[rev-vdW-DF2] rhombohedral GeSb₂Te₄ [R3m, rhombohedral]: V/N = 32 Å³ per atom
[SevenNet-0 (machine-learned potential)] tetragonal Cs₂H₅NaNbO [I4mm, tetragonal]: V/N = 20 Å³ per atom
[HSE06 hybrid DFT] Zr6RuSe2 [P-62m]: V/N = 20 Å³ per atom
[r2SCAN meta-GGA] monoclinic PPd₃Sr [Cm, monoclinic]: V/N = 19 Å³ per atom
[GAM] rhombohedral Ba₂LaO₆Ru [R-3, rhombohedral] (remark: not the ground state): V/N = 16 Å³ per atom; vs expt.: Ba2LaO6Ru (P-1): volume 15.59 Å³/atom (diffraction)
[r2SCAN+rVV10] orthorhombic MoNSn [Pnma, orthorhombic]: V/N = 15 Å³ per atom
[r2SCAN meta-GGA] RhTc2O6 [P-31m]: V/N = 10 Å³ per atom
[r2SCAN meta-GGA] rhombohedral CdIn₄MgSe₈ [R3m, rhombohedral]: V/N = 26 Å³ per atom
[r2SCAN meta-GGA] orthorhombic La₂O₅Sr₂ [Cmce, orthorhombic]: V/N = 16 Å³ per atom
[PET-OMAD-S (machine-learned potential)] Cd2Pb2SeTe3 [R3m]: V/N = 38 Å³ per atom
[r2SCAN meta-GGA] Li3Rh2Zn [Fddd]: V/N = 13 Å³ per atom
[r2SCAN meta-GGA] Y8P3NS3 [R-3m]: V/N = 22 Å³ per atom
[r2SCAN+rVV10] triclinic Ag₅S₄Ti [P-1, triclinic]: V/N = 19 Å³ per atom
[r2SCAN meta-GGA] monoclinic AsLaP₄ [P2₁/m, monoclinic]: V/N = 23 Å³ per atom
[r2SCAN meta-GGA] La3Ta2N6 [I4/mmm]: V/N = 15 Å³ per atom; vs expt.: volume 15.38 Å³/atom (293 K, diffraction)
[r2SCAN meta-GGA] tetragonal Ru₂SnU₂ [P4/mbm, tetragonal]: V/N = 20 Å³ per atom
[vdW-DF-cx] triclinic Ga₂HgSeTe₃ [P1, triclinic]: V/N = 31 Å³ per atom
[rev-vdW-DF2] hexagonal Te₂W [P-6m2, hexagonal], (0001) in-plane biaxial strain of -0.5%: V/N = 26 Å³ per atom
[r2SCAN+rVV10] hexagonal BFe [P-6m2, hexagonal], +0.75% [1-100] uniaxial strain: V/N = 8 Å³ per atom; vs expt.: unstrained BFe (Pnma): volume 8.23 Å³/atom (300 K, diffraction)
[r2SCAN+rVV10] triclinic As₆Cs₂Te [P-1, triclinic]: V/N = 37 Å³ per atom
[r2SCAN+rVV10] Ba2CaS2I2 [I4/mmm]: V/N = 35 Å³ per atom
[r2SCAN meta-GGA] tetragonal As₄La₂Rh₃Ti [P-4m2, tetragonal]: V/N = 19 Å³ per atom
[Stillinger-Weber (force field)] tetragonal Hg₄S₂SeTe [I-42m, tetragonal]: V/N = 28 Å³ per atom
[DFT (PBEsol)] AlB2-type B₂Ti [P6/mmm, hexagonal]: V/N = 8 Å³ per atom; vs expt.: volume 8.55 Å³/atom (diffraction)
[r2SCAN-L] Cs4Ge(P2Se6)2 [Pca21]: V/N = 34 Å³ per atom; vs expt.: volume 32.01 Å³/atom (293 K, diffraction)
[r2SCAN meta-GGA] orthorhombic CaGaLaRh [Amm2, orthorhombic]: V/N = 25 Å³ per atom
[r2SCAN meta-GGA] orthorhombic FrO₆SbTe [Imma, orthorhombic]: V/N = 15 Å³ per atom
[r2SCAN+rVV10] monoclinic AuI₅ [C2/c, monoclinic]: V/N = 39 Å³ per atom
[HSE06+D3] triclinic H₃Se₂ [P1, triclinic] (remark: doubtful: two programs disagree under rev-vdW-DF2): V/N = 19 Å³ per atom
[r2SCAN+rVV10] GaSnO2 [P-3]: V/N = 15 Å³ per atom
[mBEEF] tetragonal Al₂Ga₃N₅ [I-4m2, tetragonal], 4 GPa: V/N = 11 Å³ per atom
[r2SCAN+U] monoclinic Ba₂NiO₅Pd [P2₁/c, monoclinic]: V/N = 15 Å³ per atom